{"compound": "TaAgSe3", "space_group": "Pnma, #62", "method": "r2SCAN+rVV10", "theoretical density [g/cc]": 7.10, "energy relative to competing phases [meV/atom]": 62, "E_coh [eV per atom]": 4.48}
{"compound": "K2Te3", "space_group": "Pnma, #62", "method": "r2SCAN+rVV10", "theoretical density [g/cc]": 4.16, "E_coh [eV per atom]": 2.73}
{"compound": "LiIrPtAl", "space_group": "F-43m", "method": "PBEsol", "theoretical density [g/cc]": 13.70, "DOS at the Fermi level [per eV per atom]": 0.24}
{"compound": "Ta3N4", "space_group": "Pm-3m, #221", "method": "PBE", "theoretical density [g/cc]": 12.54, "energy relative to competing phases [meV/atom]": 128, "E_coh [eV per atom]": 7.47, "DOS at the Fermi level [per eV per atom]": 0.22}
{"compound": "MnLi2F5", "space_group": "C2/c, #15", "method": "r2SCAN+rVV10", "G [GPa]": 29, "Young's modulus [GPa]": 75}
{"compound": "MoHgO4", "space_group": "C2/c, #15", "method": "r2SCAN+rVV10", "cell volume per atom [Å³ per atom]": 13.4, "experiment": "volume = 13.58 Å³/atom (diffraction)"}
{"compound": "CuRb2SbBr6", "space_group": "I4/m, #87", "method": "HSEsol", "calculated lowest direct bandgap [eV]": 2.48, "theoretical density [g/cc]": 4.51}
{"compound": "RhTbSi3", "space_group": "I4mm, #107", "method": "PBEsol, at 300 K with vibrations", "PBEsol volume at room temperature including vibrational effects [Å³ per atom]": 16.79}
{"compound": "Ru4BaB4", "space_group": "P4_2/n, #86", "method": "PBE", "theoretical density [g/cc]": 8.17, "energy relative to competing phases [meV/atom]": 48, "E_coh [eV per atom]": 6.23, "DOS at the Fermi level [per eV per atom]": 0.81}
{"compound": "SnS", "space_group": "P4_2/mmc, #131", "method": "PBEsol", "theoretical density [g/cc]": 4.910, "mean nearest-neighbor separation [Å]": 2.666, "a-axis length [Å]": 3.602, "lattice parameter c [Å]": 7.861, "mean Sn-site bond distance (CN = 4) [Å]": 2.666, "experiment": "SnS (orthorhombic, Pnma): density = 5.08 g/cm³"}
{"compound": "LiScGeO4", "space_group": "Pnma", "method": "r2SCAN", "cell volume per atom [Å³ per atom]": 11.3}
{"compound": "CdHg2STe2", "space_group": "Imm2, #44", "method": "TASK", "directional harmonic mean hole mass ⟨1/mh*⟩⁻¹ [m_0]": 0.126}